[BLYP] La2ScAlO6 (R3), neutral La interstitial, 30-atom cell: calculated widest gap in the density of states around EF = 1.576 eV, calculated HOMO-LUMO gap = 0.000 eV
[HSE] intermetallic HfAl2 (#191), lattice parameters set to YAl2 values: N(E) within ~0.2 eV of EF = 0.348 states/eV per atom, average Fermi velocity = 7.968 10⁵ m/s
[r²SCAN+rVV10] beta-PtI2 (P21/c), (100) surface, ending in I over Pt, I and I: tensile surface stress τ averaged over in-plane directions = 0.0 N/m
[r²SCAN+rVV10] rubidium molybdenum sulfide Rb2MoS4 (#62), (001) surface: surface ionization energy = 5.2 eV
[r²SCAN] intermetallic Sm2Pd2Cd (#127): electron-phonon coupling parameter λep = 0.60, percentage of the electron-phonon coupling constant λ from the three lowest branches = 17 %, superconducting critical temperature Tc in the absence of 4f moments = 1.5 K, superconducting transition temperature from an anisotropic calculation without 4f moments = 1.9 K, critical temperature Tc from McMillan's formula with 4f magnetism ignored = 1.6 K, Allen–Dynes Tc neglecting 4f magnetic moments = 1.7 K
[r²SCAN] C38-type AlGeMn, Ga in dilute solid solution (remark: it replaces Al): solution energy E_sol at solute saturation = 0.02 eV, solute relaxation volume = 0.7 Å³ per solute atom
[MS0] intermetallic Ag7Sn2 (#164): calculated Eg = 0.0 eV
[r²SCAN] intermetallic FeAl3 (#136), (101) surface, non-spin-polarized (remark: may be polar): specific surface energy = 2.0 J/m2
[GGA-PBEsol] intermetallic MnCoNi2Al4 (#123): bulk modulus B0 = 180 GPa
[r²SCAN] intermetallic Sr3Au4Zn2Al2 (#164): first-neighbor distance r(Au–Al) = 2.53 Å, first-neighbor distance r(Au–Zn) = 2.57 Å, first-neighbor distance r(Sr–Au) = 3.26 Å
[r²SCAN] barium magnesium indium germanide BaMgIn2Ge (#44): density of states at the Fermi level = 0.27 per eV per atom
[HSE] MoPt2-type Pt2W, [100] axis strained uniaxially by -0.75%: lowest ω_opt(Γ) (< 0 if imaginary) = 114.0 cm^-1
[HSE] cadmium lead arsenide CdPb2As2 (#166), lattice parameters set to CdSn2As2 values: N(E) within ~0.2 eV of EF = 0.235 states/eV per atom
[r²SCAN] As2Ba3O8 (#166): atomic volume = 16 Å3/atom [experimental value: volume = 15.63 Å³/atom (diffraction)]
[GGA-PBEsol] yavapaiite-type BaGeO8P2 (#12): Voigt–Reuss–Hill shear modulus = 50.65 GPa, VRH Young's modulus = 124.9 GPa, isotropic Poisson ratio (VRH) = 0.233, longitudinal wave velocity of the polycrystalline aggregate = 5.840 km s⁻¹, S-wave velocity of the polycrystalline material = 3.446 km s⁻¹
[HSE06 + spin-orbit coupling] As2GeTe4 (#166), holes: thermoelectric power (TEP) at 600 K with doping of 1e+19 per cubic centimetre = 322 μV/K, thermoelectric power (TEP) at 600 K with doping of 1e+20 per cubic centimetre = 198 μV/K, thermoelectric power (TEP) at 600 K with doping of 1e+21 per cubic centimetre = 70 μV/K
[r²SCAN+rVV10 with HSE06 band edges] WSeS (P-6m2), F on S's site: zero-phonon transition energy for electron capture by the q = +1 defect = 0.80 eV, Franck–Condon shift for electron capture at charge +1 = 0.42 eV, average vibrational quantum for electron capture by a centre of charge +1 = 19 meV, lower-bound estimate of the Huang–Rhys parameter S for electron trapping in charge state +1 = 22.0, classical NMP barrier (e⁻ capture, initial charge state +1) = 0.08 eV, emission peak energy for radiative electron capture in charge state +1 = 0.38 eV
[HSE] AsBiN (#8), (001) surface, N-terminated, with N beneath, from the bulk band edges: surface ionization energy = 3.8 eV
[r²SCAN+rVV10] Bi2O21S6 (#2): average Bader charge of Bi = 2.30 e, average Bader charge of S = 4.01 e, average Bader charge of O = -1.36 e
[r²SCAN] Cu2B2SeS3 (C2), (30-1) surface, ending in S over Cu: specific surface energy = 0.4 J/m2
[r²SCAN] AgZn8Ga5 (I-4): ρλ along the worst axis = 19.0 ×10⁻¹⁶ Ω m²
[r²SCAN + spin-orbit coupling] cobalt manganese sulfide CoMn2S4 (#12): orbital magnetic moment of cobalt with spins along the b axis = 0.089 Bohr magnetons
[r²SCAN] half-Heusler BiRhZr, temp. 600 K: median mean free path of heat-carrying phonons = 41 nm, median group speed of heat-conducting phonon modes = 2.3 km s⁻¹, median heat-carrier lifetime = 16 ps
[r²SCAN+U] Rb2MoF6 (P-3m1): calculated direct gap Eg^dir = 1.91 eV
[MS0] tungsten hydride WH (#164), tungsten-site tantalum (Ta(W)), site fraction 1/18 (remark: doubtful: it includes the strain energy of another functional's geometry): substitution energy E_sub = -0.3 eV
[r²SCAN] intermetallic PdHg4 (#229): unscreened plasma frequency = 4.15 eV, √⟨v_F²⟩ = 8.61 ×10⁵ m/s, interconnect figure of merit ρλ = 25.2 ×10⁻¹⁶ Ω m²
[r²SCAN] barium neptunium ruthenium oxide Ba2NpRuO6 (#225): Np spin moment magnitude (with SOC) = 1.20 Bohr magnetons, Ru spin moment magnitude (with SOC) = 0.27 Bohr magnetons, total spin magnetic moment with spin-orbit coupling = 0.91 μB per formula unit
[HSE06 + spin-orbit coupling] junction between InxAl1−xAs (x = 0.125) and AlAs1−xSbx (x = 0.125), coherently strained to (001)-oriented GaAs: conduction band offset (AlAs0.875Sb0.125 relative to In0.125Al0.875As) = -0.086 eV, valence band offset (In0.125Al0.875As relative to AlAs0.875Sb0.125) = -0.159 eV, calculated Eg(In0.125Al0.875As) = 1.869 eV, calculated Eg(AlAs0.875Sb0.125) = 1.624 eV
[r²SCAN] nickel zinc germanide NiZnGe (#129): L* value = 74, a* value = -4, b* coordinate in CIELAB colour space = 5, chroma (C*ab) = 6
[r²SCAN+U] Hg2NiO6Po (#148): O 2p orbital occupancy per atom = 5.1, centre of gravity of the occupied O 2p states with respect to the Fermi energy = -2.56 eV
[r²SCAN + spin-orbit coupling] ordered Cd0.8Zn0.2S (#160): intrinsic electrical conductivity in the a direction divided by the relaxation time at 900 K = 0.00030 ×10¹⁸ per Ω m s, intrinsic c-axis conductivity normalised by the relaxation time τ at 900 K = 0.00028 ×10¹⁸ per Ω m s
[HSE] AsBiRh2S2 (#4): ΔHf = -0.7 eV/atom